First-principles data

crystal, symmetry, system, functional, remark, result, measured
Mg3NSb, Pm-3m, at 5 GPa, r²SCAN, -, theoretical Eg (direct) 1.282 eV, "Mg3NSb (Pm-3m): smallest direct gap = 1.3 eV (film, 295 K, optical absorption onset)"
orthorhombic NaCdPO4, Pnma, 600 K, r²SCAN, -, size of cubic forces relative to harmonic forces in per cent for classical thermal motion 20; percent of heat-carrying phonon scattering due to four-phonon processes 18; wave-like tunneling share of κL in percent 32, -
tetragonal CaScMo2O8, I-4, -, r²SCAN+U, -, antiferromagnetic ordering temperature 3.7 K; magnetic transition temperature (MFA) 8.2 K; Weiss temperature θW -4.5 K, -
triclinic Hg2CdO2(SO4), P-1, n-type carriers, r²SCAN with spin–orbit coupling, -, peak thermoelectric power factor per relaxation time at 300 K 3.1 ×10¹⁰ W/(m K² s); peak thermoelectric power factor per relaxation time at 600 K 8.5 ×10¹⁰ W/(m K² s); peak thermoelectric power factor per relaxation time at 900 K 15 ×10¹⁰ W/(m K² s), -
tetragonal CaMnO2, P4/mmm, (1+1) SL, TASK, not the ground state, largest single-site spin moment (m_max) 4.561 μ_B, -
trigonal In2Se, P-3m1, -, MACE-MPA-0 (machine-learned potential), -, lowest optical phonon frequency at Γ (imaginary shown as negative) 62.44 cm⁻¹, -
orthorhombic La2ZrSn2, Immm, -, HSE06, -, Debye temperature from elastic constants 262.0 K, -
tetragonal Tl5Se2I(112) surface, I4/mcm, "terminated by a half layer of Tl, with Tl beneath, from the bulk band edges", HSE06, -, surface electron affinity (EA) 3.0 eV, -
orthorhombic BaNb2O6, Pbam, -, r²SCAN, -, effective mass of electrons 1.01 mₑ, -
monoclinic S, P2_1/c, "ε_biax = +2% in the (010) plane, all other strains zero", HSE06+D3(BJ), -, theoretical Eg (direct) 3.449 eV, -
tetragonal Lu2Co2O7, I4_1/a, -, r²SCAN+U, -, hull distance 39 meV atom⁻¹; D_calc 8.39 g cm⁻³, -
α-Ti, P63/mmc, -, PBEsol, -, a-axis lattice constant 2.902 Å; c-axis lattice parameter 4.586 Å; D_calc 4.752 g cm⁻³; average nearest-neighbor distance 2.840 Å; minimum first-shell distance around Ti 2.840 Å; distance from titanium to the furthest atom in its first coordination sphere 2.902 Å, "a = 2.95, c = 4.686 Å, density = 4.51 g/cm³ (α, hcp, 293 K)"
Rh(111) deposited on CaWO4(001) (scheelite type), -, -, r²SCAN+rVV10, this method failed a lab check: a work of adhesion's change between two substrates, interfacial work of separation 0.82 J m-2; work of adhesion (capped at twice the metal surface energy) 0.82 J m-2; equilibrium contact angle 134 deg, -
hexagonal BiTeCl, P6_3mc, -, LDA, -, mean atomic volume 31 Å³/atom, -
cubic MgIrNiGa, F-43m, -, HSE06, -, ΔEf -0.5 eV per atom, -
orthorhombic SrAu2SiTe4, I222, -, r²SCAN+rVV10, -, effective mass of electrons 0.35 mₑ, -